compound & method & unit cell volume \\
\hline
KMnC3N3 (P21/c, Z = 4, 293 K, diffraction) & experiment & 526.3 Å³, or 16.45 Å³ per atom \\
Y3Al5O12 (garnet, Ia-3d, Z = 8, 273 K, regression of lattice parameter data, value at 0 C) & experiment & 1730 Å³, or 10.81 Å³ per atom \\
H8C5N3Cl (C2/m, 68 atoms per cell, 100 K, diffraction) & experiment & 661.1 Å³, or 9.72 Å³ per atom \\
Gd3GaO6 (Cmc21, Z = 4) & experiment & 555.7 Å³, or 13.89 Å³ per atom \\
Ba2SmCu3O7 (Pmmm, 13 atoms per cell, diffraction) & experiment & 176.5 Å³, or 13.57 Å³ per atom \\
FeF2 (rutile, P42/mnm, Z = 2) & experiment & 72.33 Å³, or 12.06 Å³ per atom \\
BaFCl (E01 type, P4/nmm, Z = 2, X-ray diffraction) & experiment & 138.7 Å³, or 23.12 Å³ per atom \\
SrAg5 (hexagonal, P6/mmm, 6 atoms per cell, x-ray diffraction) & experiment & 128.6 Å³, or 21.44 Å³ per atom \\
AlH3O3 (P21/c, 56 atoms per cell, diffraction) & experiment & 413.8 Å³, or 7.39 Å³ per atom \\
ZnTe (F-43m, 8 atoms per cell, 300 K) & experiment & 227.4 Å³, or 28.43 Å³ per atom \\
Mn3As2O8 (P21/c, Z = 2, 293 K, diffraction) & experiment & 338.4 Å³, or 13.01 Å³ per atom \\
H5C2SN3O (P21/c, 48 atoms per cell, 90 K, diffraction) & experiment & 500 Å³, or 10.42 Å³ per atom \\
LaCoO3 (rhombohedral perovskite (hexagonal axes), R-3c, hexagonal axes, Z = 6, ceramic, X-ray diffraction) & experiment & 336.1 Å³, or 11.20 Å³ per atom \\
SrCu2(BO3)2 (tetragonal, I-42m, Z = 4, 300 K, powder XRD) & experiment & 537.9 Å³, or 12.23 Å³ per atom \\
FeSiO3 (Pbca, 80 atoms per cell, diffraction) & experiment & 875.4 Å³, or 10.94 Å³ per atom \\
SmFe2Ge2 (CeAl2Ga2 type, I4/mmm, 10 atoms per cell) & experiment & 168 Å³, or 16.80 Å³ per atom \\